DFT results

Crystal & Space group & System & Method & Remark & Result & experiment \\
\hline
BiInPd4Sb2 & P1 & - & PBEsol+DMFT & - & electronic specific heat coefficient C_el/T 6.248 mJ/(mol K²) & - \\
TiP4 & Cmmm & - & PBEsol+DMFT & - & electronic specific heat coefficient C_el/T 5.520 mJ/(mol K²) & - \\
Cr2Nb4Si5 & Ibam & - & r2SCAN & - & formation energy relative to the convex hull 21 meV per atom; atomisation energy per atom 5.62 eV/atom; DOS at the Fermi level 0.56 per eV per atom; Sommerfeld constant without mass enhancement 14.6 mJ/(mol K²); density ρ 6.42 g/cm^3 & density 6.41 g/cm³ (Si5V6 type, X-ray density, X-ray diffraction) \\
Ca2NbO6W & P21/c & - & r2SCAN+U & - & vibrational entropy at 50 K 10 J/(mol K); vibrational entropy at 100 K 46 J/(mol K); vibrational entropy at 200 K 131 J/(mol K); vibrational entropy at 298 K 202 J/(mol K); vibrational entropy at 600 K 355 J/(mol K); vibrational entropy at 1000 K 478 J/(mol K) & - \\
Ge2IrPd & Pmn21 & - & PBEsol+DMFT & - & electronic specific heat coefficient C_el/T 1.792 mJ/(mol K²) & - \\
Ga2LaSn2 & Cmcm & - & r2SCAN & - & formation energy relative to the convex hull 119 meV per atom; atomisation energy per atom 3.62 eV/atom; DOS at the Fermi level 0.44 per eV per atom; Sommerfeld constant without mass enhancement 5.20 mJ/(mol K²); density ρ 7.05 g/cm^3; energy of formation including the spin-orbit interaction -0.397 eV/atom & - \\
PbMn3(BO3)4 & R32 & - & r2SCAN+U & - & formation energy relative to the convex hull 64 meV per atom; DOS at the Fermi level 0.16 per eV per atom; Sommerfeld constant without mass enhancement 7.4 mJ/(mol K²); density ρ 4.97 g/cm^3; energy of formation including the spin-orbit interaction -2.206 eV/atom & - \\
CuInNi2 & P4/mmm & - & PBEsol+DMFT & - & electronic specific heat coefficient C_el/T 3.576 mJ/(mol K²) & - \\
a-Ga0.46Zn0.37W0.17O1.57 & - & - & r2SCAN+rVV10 & a learned potential made the glass & vibrational entropy at 300 K 2.55 k_B per atom; zero-point energy 68.7 meV per atom & - \\
CuPt2Te4 & Cmmm & - & r2SCAN+rVV10 & - & formation energy relative to the convex hull 56 meV per atom; atomisation energy per atom 4.08 eV/atom; DOS at the Fermi level 0.28 per eV per atom; Sommerfeld constant without mass enhancement 4.69 mJ/(mol K²); density ρ 9.23 g/cm^3; energy of formation including the spin-orbit interaction -0.288 eV/atom & - \\
CMo2NTa2 & Pm & - & PBEsol+DMFT & - & electronic specific heat coefficient C_el/T 6.252 mJ/(mol K²) & - \\
AuBa4Sb2 & R-3m & - & r2SCAN+rVV10 & - & formation energy relative to the convex hull 50 meV per atom; atomisation energy per atom 3.72 eV/atom; DOS at the Fermi level 0.57 per eV per atom; Sommerfeld constant without mass enhancement 9.38 mJ/(mol K²); density ρ 5.93 g/cm^3; energy of formation including the spin-orbit interaction -1.097 eV/atom & - \\
CuPd & P-6m2 & - & PBEsol & - & entropy (298.15 K) 69.44 J/(mol K) & - \\
C8H10CoN4O6S2 & P-1 & - & r2SCAN+rVV10 & - & constant-volume heat capacity at 50 K 62 J/(mol K); constant-volume heat capacity at 100 K 143 J/(mol K); constant-volume heat capacity at 200 K 254 J/(mol K); constant-volume heat capacity at 298 K 341 J/(mol K); constant-volume heat capacity at 600 K 521 J/(mol K); constant-volume heat capacity at 1000 K 629 J/(mol K) & - \\
C12H2AgCl2N4 & P2/c & - & r2SCAN+rVV10 & - & vibrational entropy at 50 K 48 J/(mol K); vibrational entropy at 100 K 118 J/(mol K); vibrational entropy at 200 K 242 J/(mol K); vibrational entropy at 298 K 344 J/(mol K); vibrational entropy at 600 K 582 J/(mol K); vibrational entropy at 1000 K 798 J/(mol K) & - \\
CCsNSe & Pnma & - & r2SCAN+rVV10 & - & constant-volume heat capacity at 50 K 44.8 J/(mol K); constant-volume heat capacity at 100 K 60.4 J/(mol K); constant-volume heat capacity at 200 K 74.0 J/(mol K); constant-volume heat capacity at 298 K 81.6 J/(mol K); constant-volume heat capacity at 600 K 90.0 J/(mol K); constant-volume heat capacity at 1000 K 94.4 J/(mol K) & - \\
B18CScSi4 & C2/m & - & r2SCAN & - & vibrational entropy at 50 K 5 J/(mol K); vibrational entropy at 100 K 26 J/(mol K); vibrational entropy at 200 K 103 J/(mol K); vibrational entropy at 298 K 199 J/(mol K); vibrational entropy at 600 K 480 J/(mol K); vibrational entropy at 1000 K 749 J/(mol K) & - \\
ordered Sn0.25Ge0.5Si0.25 & I-42d & - & r2SCAN & - & constant-volume heat capacity at 50 K 6.6 J/(mol K); constant-volume heat capacity at 100 K 13.5 J/(mol K); constant-volume heat capacity at 200 K 20.3 J/(mol K); constant-volume heat capacity at 298 K 22.6 J/(mol K); constant-volume heat capacity at 600 K 24.3 J/(mol K); constant-volume heat capacity at 1000 K 24.7 J/(mol K) & - \\
Au3BaPd2 & P6/mmm & - & r2SCAN & - & formation energy relative to the convex hull 0.0 meV per atom; atomisation energy per atom 3.97 eV/atom; DOS at the Fermi level 0.26 per eV per atom; Sommerfeld constant without mass enhancement 3.66 mJ/(mol K²); density ρ 12.5 g/cm^3; energy of formation including the spin-orbit interaction -0.559 eV/atom & - \\
Ga2SnTc & P21/c & - & r2SCAN+rVV10, harmonic, at constant volume & - & harmonic heat capacity C_V at 298 K (r2SCAN) 94.0 J/(mol K) & - \\
AuGa2Y & Cmcm & - & r2SCAN & - & formation energy relative to the convex hull 4 meV per atom; atomisation energy per atom 4.03 eV/atom; DOS at the Fermi level 0.34 per eV per atom; Sommerfeld constant without mass enhancement 3.24 mJ/(mol K²); density ρ 9.26 g/cm^3; energy of formation including the spin-orbit interaction -0.743 eV/atom & - \\
hexagonal FeGe & P6/mmm & uniaxially strained by +1.5% along [0001] & PBEsol+DMFT & - & electronic specific heat coefficient C_el/T 53.18 mJ/(mol K²) & FeGe (P213): Sommerfeld coefficient 10.6 mJ/(mol K²) (at low temperatures, from the heat capacity, on single crystals) \\
Al3CuTi6 & P21/m & - & r2SCAN & - & formation energy relative to the convex hull 53 meV per atom; atomisation energy per atom 4.57 eV/atom; DOS at the Fermi level 0.56 per eV per atom; Sommerfeld constant without mass enhancement 13.2 mJ/(mol K²); density ρ 4.48 g/cm^3 & - \\
AuBaNiP & P4/nmm & - & PBEsol+DMFT & - & electronic specific heat coefficient C_el/T 7.548 mJ/(mol K²) & - \\
CdMg2Se3 & Cc & element: Cd & r2SCAN+rVV10, harmonic & - & upper bound over lower bound of the lowest forbidden phonon frequency range (DFT-r2SCAN, 1 if there is none) 1.44; phonon zero-point energy computed with the r2SCAN functional 31.6 meV per atom; S_vib(298 K, r2SCAN) 214.2 J/(mol K); average vibrational frequency of Cd (r2SCAN) 100 cm^-1; cadmium mean force constant ⟨F⟩ calculated with r2SCAN 90 N/m; one-dimensional root-mean-square displacement of cadmium at 0 K from r2SCAN 0.0472 angstrom & - \\
Y2ZrS5 & Pnma & - & r2SCAN & - & vibrational entropy at 50 K 15.2 J/(mol K); vibrational entropy at 100 K 61.6 J/(mol K); vibrational entropy at 200 K 156.0 J/(mol K); vibrational entropy at 298 K 224.8 J/(mol K); vibrational entropy at 600 K 357.6 J/(mol K); vibrational entropy at 1000 K 458.4 J/(mol K) & - \\
MgRuZn & Imma & - & r2SCAN & - & formation energy relative to the convex hull 55 meV per atom; atomisation energy per atom 3.29 eV/atom; DOS at the Fermi level 0.43 per eV per atom; Sommerfeld constant without mass enhancement 3.06 mJ/(mol K²); density ρ 6.73 g/cm^3 & - \\
InTiZr & I4mm & - & PBEsol+DMFT & - & electronic specific heat coefficient C_el/T 6.366 mJ/(mol K²) & - \\
MgMnZn2N & P4/mmm & on the lattice of MgMnNi2N & PBEsol+DMFT & - & electronic specific heat coefficient C_el/T 32.775 mJ/(mol K²) & - \\
Ni3O6Te & R3 & - & r2SCAN+U & - & constant-volume heat capacity at 50 K 17 J/(mol K); constant-volume heat capacity at 100 K 65 J/(mol K); constant-volume heat capacity at 200 K 144 J/(mol K); constant-volume heat capacity at 298 K 187 J/(mol K); constant-volume heat capacity at 600 K 230 J/(mol K); constant-volume heat capacity at 1000 K 242 J/(mol K) & - \\
As3O2Sc4Sr2 & I4/mmm & - & r2SCAN & - & formation energy relative to the convex hull 27 meV per atom; atomisation energy per atom 5.15 eV/atom; DOS at the Fermi level 0.39 per eV per atom; Sommerfeld constant without mass enhancement 10.1 mJ/(mol K²); density ρ 4.63 g/cm^3 & - \\
Au6BaGe3 & R3 & - & r2SCAN & - & formation energy relative to the convex hull 119 meV per atom; atomisation energy per atom 3.61 eV/atom; DOS at the Fermi level 0.44 per eV per atom; Sommerfeld constant without mass enhancement 10.5 mJ/(mol K²); density ρ 11.52 g/cm^3; energy of formation including the spin-orbit interaction -0.191 eV/atom & - \\